First-principles data

ErZnAsO [No. 166] by HSE06 hybrid DFT (remark: doubtful: the result may owe much to the strain of another method's geometry) -> calculated band gap 0.3 eV
AgReO4 [I41/a] by an optimally tuned hybrid with spin-orbit coupling -> calculated band gap 4.7 eV
LaNiPtAl5 [No. 44] by r2SCAN meta-GGA -> calculated band gap 0.0 eV
La4MgRh [No. 216] by r2SCAN meta-GGA -> calculated band gap 0.0 eV
GeSi2 [No. 156] by MS1 -> calculated band gap 1.1 eV
Ni3SnSe2S2 [No. 5] by HSE06 hybrid DFT -> calculated band gap 0.2 eV
alpha-KGdW by r2SCAN meta-GGA -> calculated band gap 4.2 eV [experimental value: band gap = 4.3 eV (single crystal)]
Ge2SeS [No. 26] by HSE06 hybrid DFT -> calculated band gap 1.4 eV [experimental value: Ge2SeS (alloy, Pnma): band gap = 1.28 eV (optical absorption)]
Rb2RuBr2Cl4 [No. 139] by HSE06 hybrid DFT -> calculated band gap 1.6 eV
Na5Cd2InZr2O10 [No. 12] by HSE06 hybrid DFT -> calculated band gap 4.1 eV
RbNdTa2O7 [No. 123] by HSE06 hybrid DFT (remark: 4f levels left out) -> calculated band gap 3.7 eV [experimental value: RbNdTa2O7 (phase not stated): band gap = 4.54 eV (powder)]
alpha-MgH2 [P42/mnm] by r2SCAN+D4 -> calculated band gap 4.4 eV
strontium lanthanum gallate [No. 107] by r2SCAN meta-GGA -> calculated band gap 3.8 eV
CaAgCu4 [No. 119] by HSE06 hybrid DFT -> calculated band gap 0.0 eV
Ni4Rh7Ir [P-1] by r2SCAN meta-GGA -> calculated band gap 0.0 eV
Ni5Sn7 [I4mm] by r2SCAN meta-GGA -> calculated band gap 0.0 eV
Li2Sc(HPO4)(PO4) [P21] by HSE06 hybrid DFT -> calculated band gap 7.0 eV
Gd2S3-type scandium sesquioxide by HISS -> calculated band gap 4.9 eV [experimental value: Sc2O3 (cubic, Ia-3): band gap = 6.0 eV]
K3Pr2HoO6 [No. 12] by HSE06 hybrid DFT (remark: 4f levels left out) -> calculated band gap 5.2 eV
BaMgRhZn2 [No. 123] by r2SCAN meta-GGA -> calculated band gap 0.0 eV
Mg3ZnS4 [No. 31] by DD-RSH-CAM with spin-orbit coupling -> calculated band gap 5.2 eV
Mg2Cd4SeS3Te2 [No. 1] by PBE0 -> calculated band gap 2.7 eV
FePd3Pt5 [No. 44], non-spin-polarized by r2SCAN meta-GGA -> calculated band gap 0.0 eV
AlGa3Te6 [No. 148] by HSE06 hybrid DFT -> calculated band gap 0.0 eV
barium metasilicate [No. 166], +1.5% isotropic strain within the (0001) plane by r2SCAN meta-GGA -> calculated band gap 3.9 eV
MnU2N3 [No. 71] by HSE06 hybrid DFT -> calculated band gap 0.0 eV
NiAs2O4 [P42/mbc] by HSE06 hybrid DFT -> calculated band gap 4.0 eV
AuInTe2 [No. 1] by HSE06 hybrid DFT -> calculated band gap 1.5 eV
Li2TaBiO6 [No. 146], +1.5% [0001]/[11-20] shear strain by HSE06 hybrid DFT -> calculated band gap 3.0 eV
PbGeF6 [No. 148] by HSE06 hybrid DFT -> calculated band gap 6.8 eV
Tl3PrY2Te6 [C2/m] by HSE06 hybrid DFT (remark: 4f levels left out) -> calculated band gap 1.0 eV
RbCsCd2As2 [No. 164] by HSE06 hybrid DFT -> calculated band gap 0.4 eV